Q: What does r2SCAN give for Al4Au2Pd3 (C2/m)?
A: The Pd 4d orbital occupancy per atom is 9.4, the Pd 4d-band center vs. E_F (occupied states) is -3.62 eV, the Au 5d orbital occupancy per atom is 9.6, the Au 5d-band center vs. E_F (occupied states) is -6.02 eV, the Al 3p orbital occupancy per atom is 2.3 and the Al 3p-band center vs. E_F (occupied states) is -4.55 eV.

Q: What does r2SCAN give for Cu2SrGe2 (I4/mmm)?
A: The η_Q(Ge) is 0.00, the magnitude of the Ge quadrupole coupling constant is 34.8 MHz and the frequency of the uppermost Ge NQR line is 5.80 MHz.

Q: What does r2SCAN give for Al5Ir4Co (P4/mmm)?
A: The nearest-neighbour Co–Al distance is 2.49 Å and the nearest-neighbour Ir–Al distance is 2.57 Å.

Q: What does r²SCAN+rVV10 with HSE06 band edges give for a film of KYS2 (0001) on c-BN (110)?
A: The band offset VBM(film) − VBM(substrate) is 3.68 eV and the band offset CBM(film) − CBM(substrate) is 1.13 eV.

Task: estimate the HSE06 result for interstitial P in h-BN (P63/mmc).
Answer: ε(1-/2-) − E_v 4.94 eV and E_c − ε(1-/2-) 0.58 eV

Task: estimate the r2SCAN result for Al3Zr2C4 (P6_3/mmc).
Answer: E_f -0.6 eV per atom

Task: estimate the LDA result for C10H4P2S2 (P2_1/c) (remark: doubtful: the k-mesh, or the interpolation on it, may be too coarse).
Answer: density of electronic states g(E) within roughly 0.4 eV on either side of the Fermi level 0.123 states/eV per atom

Q: What does rMGGAC give for VW2S4Te2 (P3m1)?
A: The magnetization M is 0.1 μB/atom.

Task: estimate the r2SCAN result for MnI2O6 (P2_1).
Answer: distance to the convex hull 75 meV per atom, E_coh 3.26 eV per atom, density 4.84 g/cm³ and formation enthalpy with spin-orbit coupling -0.718 eV per atom
As measured, MnI2O6 (hexagonal) has a density of 4.934 g/cm³ (single crystal, from lattice constants, X-ray diffraction). As measured, MnI2O6 (phase not stated) has a formation enthalpy of -161.3 kcal/mol (298 K, solubility versus temperature).

Q: What does r²SCAN+rVV10 with HSE06 band edges give for Nb3Si2 (111)/Ba2MgWO6 (111) (remark: this method failed a lab check: a barrier's change between two metals on one substrate)?
A: The electron Schottky barrier is 0.593 eV and the hole Schottky barrier is 3.70 eV.

Q: What does r²SCAN+rVV10 give for ZnSr2As2 (Ibam) (at a temperature of 600 K)?
A: The lattice thermal conductivity (k_L) is 1.2 W m⁻¹ K⁻¹, the monoisotopic lattice thermal conductivity is 1.2 W m⁻¹ K⁻¹, the lattice contribution to the thermal conductivity with 100 nm grains is 0.98 W m⁻¹ K⁻¹, the lattice thermal diffusivity α_L is 0.75 mm²/s, the C_V is 1.55 MJ/(m³ K) and the heat-capacity-weighted anharmonic phonon linewidth as a percentage of frequency is 4.3.

Task: estimate the r²SCAN+rVV10 result for YZrSiOx glass (Y:Zr:Si = 76:17:7) (remark: a learned potential made the glass; this method failed its lab check; its conductivities tend to be low).
Answer: Allen-Feldman thermal conductivity at 600 K 1.03 W m⁻¹ K⁻¹

Task: estimate the r2SCAN result for Pd9CaSb2 (P4/mmm).
Answer: magnitude of the Sb quadrupole coupling constant 15.4 MHz and frequency of the uppermost Sb NQR line 4.61 MHz

Task: estimate the r2SCAN result for CdCuAgSiS4 (I-4) (at a temperature of 300 K).
Answer: lattice thermal conductivity along the a axis within a single 100 nm grain 1.1 W m⁻¹ K⁻¹, b-axis lattice thermal conductivity of a single 100 nm grain 1.1 W m⁻¹ K⁻¹ and c-axis κ_ph within one 100 nm crystallite 0.77 W m⁻¹ K⁻¹

Task: estimate the r2SCAN result for ordered In0.5Ga0.5N (100) (Pna2_1).
Answer: VBM depth below vacuum 5.4 eV

Task: estimate the r²SCAN + SOC result for AlIr4Mn3 (Pmmm).
Answer: MAE/V 5.28 MJ/m³ and MCA energy 1.2 meV per magnetic atom

Task: estimate the r²SCAN+U result for MnCaSiO4 (Cmcm).
Answer: maximum spin moment within an atomic sphere 4.07 Bohr magnetons

Q: What does PBEsol give for Al4NPAs2 (I-4)?
A: The frequency of the lowest Γ-point optical mode (negative values denote imaginary frequencies) is 115.8 cm⁻¹.

Task: estimate the r²SCAN+rVV10 result for LaCo2PbSi (I4mm).
Answer: V/N 19 Å^3/atom

Q: What does r²SCAN+U give for PdCoAg2F6 (P-1)?
A: The V/N is 13 Å^3/atom.

Task: estimate the r²SCAN+rVV10 result for YLaSr2S4 (P2/m).
Answer: incompressibility 73 GPa

Q: What does r²SCAN+U and HSE06 give for WGaSr2O6 (P2_1/c)?
A: The frequency of the highest polar LO mode is 770 cm⁻¹.

Q: What does r2SCAN give for YbLiF4 (I4_1/a) (at a temperature of 600 K)?
A: The a-axis lattice thermal conductivity is 2.6 W m⁻¹ K⁻¹, the LTC along the b-axis is 2.6 W m⁻¹ K⁻¹ and the c-axis lattice thermal conductivity is 3.0 W m⁻¹ K⁻¹.

Task: estimate the r²SCAN+D3(BJ)-ATM result for Rb2TeBrCl5 (Cm) (remark: doubtful: it includes the strain energy of another functional's geometry).
Answer: E_f -1.5 eV per atom

Q: What does r²SCAN+rVV10 give for Al2Se3S2 (Cm) (remark: doubtful: it includes the strain energy of another functional's geometry)?
A: The E_f is -0.7 eV per atom.

Task: estimate the r²SCAN+rVV10 result for Y3PdTe2 (C2/m).
Answer: shear modulus μ 28.1 GPa, tensile modulus 73.4 GPa, Poisson's coefficient ν 0.30, density 6.28 g/cm³, hydrostatic bulk modulus 62.3 GPa and universal anisotropic index 0.98

Task: estimate the HSE06 + SOC result for n-type conduction in Mg2Si2As3P (C2).
Answer: Seebeck coefficient at 900 K and a carrier concentration of 1e+18 cm⁻³ -530 μV/K, Seebeck coefficient at 900 K and a carrier concentration of 1e+19 cm⁻³ -336 μV/K and Seebeck coefficient at 900 K and a carrier concentration of 1e+20 cm⁻³ -177 μV/K

Q: What does r2SCAN give for YMn3Ni2 (P6/mmm)?
A: The density is 6.57 g/cm³, the energy above the lowest-energy combination of other phases is 11 meV per atom, the E_coh is 4.09 eV per atom and the total density of states (TDOS) at E_F is 0.54 per eV per atom.

Task: estimate the B3LYP result for ordered Ga0.25Al0.75N (P-43m) (biaxially strained by -0.75% in the (111) plane).
Answer: computed bandgap 5.3 eV
As measured, Ga0.25Al0.75N (alloy, wurtzite, P63mc) has a band gap of 5.25 eV (film, 300 K, deep-UV photoluminescence).

Q: What does r2SCAN give for Ni5AlSe (P4/mmm)?
A: The density is 7.87 g/cm³, the E_coh is 4.48 eV per atom and the total density of states (TDOS) at E_F is 0.633 per eV per atom.

Task: estimate the r²SCAN+rVV10 result for Sc2Br3 (C2/m).
Answer: hole effective mass along a direction 24° from [101] 2.1 m_e, hole mass along the b-axis 5.9 m_e and hole effective mass along a direction 7° from [10−1] 27 m_e

Q: What does HSE06 give for Ga2Te3 (Cc)?
A: The computed bandgap is 1.4 eV.
As measured, Ga2Te3 (sphalerite, F-43m) has a band gap of 1.35 eV (298 K).